DFT results

| Formula | Symmetry | System | Method | Mean phonon thermal conductivity κ_ph at room temperature from the Peierls-Boltzmann equation with a learned interatomic potential [W/(m·K)] | BTE-calculated κ_latt in the direction of easiest heat flow at room temperature (ML interatomic potential) [W/(m·K)] | Lattice contribution to the thermal conductivity at room temperature, minimized over direction (Boltzmann equation, ML interatomic potential) [W/(m·K)] | Ratio of κ_L along the most conductive direction to that along the least conductive at room temperature (Boltzmann transport, ML interatomic potential) | Mean lattice contribution to the thermal conductivity at room temperature with all elements monoisotopic (Boltzmann equation, machine-learnt potential) [W/(m·K)] | Average phonon linewidth-to-frequency ratio at room temperature from the Boltzmann transport equation with a machine-learned interatomic potential [%] | expt. |
|---|---|---|---|---|---|---|---|---|---|---|
| sodium strontium cadmium antimonide (Na2SrCdSb2) | Pmc2_1 | temperature: 300 | Boltzmann equation in PET-MAD, on a structure that the potential relaxed and DFT didn't | 0.65 | 0.84 | 0.44 | 1.91 | 0.65 | 3.8 | - |
| HgPbAs6P8 | Pnma | temperature: 300 | Boltzmann equation in PET-MAD, on a structure that the potential relaxed and DFT didn't | 1.00 | 2.40 | 0.28 | 8.49 | 1.00 | 2.4 | - |
| YPO4 | I4_1/amd | temperature: 300, grain: 20 | Boltzmann equation in PET-MAD, on a structure that the potential relaxed and DFT didn't | 16.61 | 24.36 | 12.74 | 1.91 | 16.65 | 1.0 | thermal conductivity 12.02 W/(m K) (polycrystal, 98% dense, 293 K, from thermal diffusivity and specific heat) |
| HfTeSe | P3m1 | temperature: 300 | Boltzmann equation in PET-MAD (on a structure that the potential relaxed and DFT didn't) | 4.70 | 6.80 | 0.50 | 12.99 | 4.80 | 1.8 | - |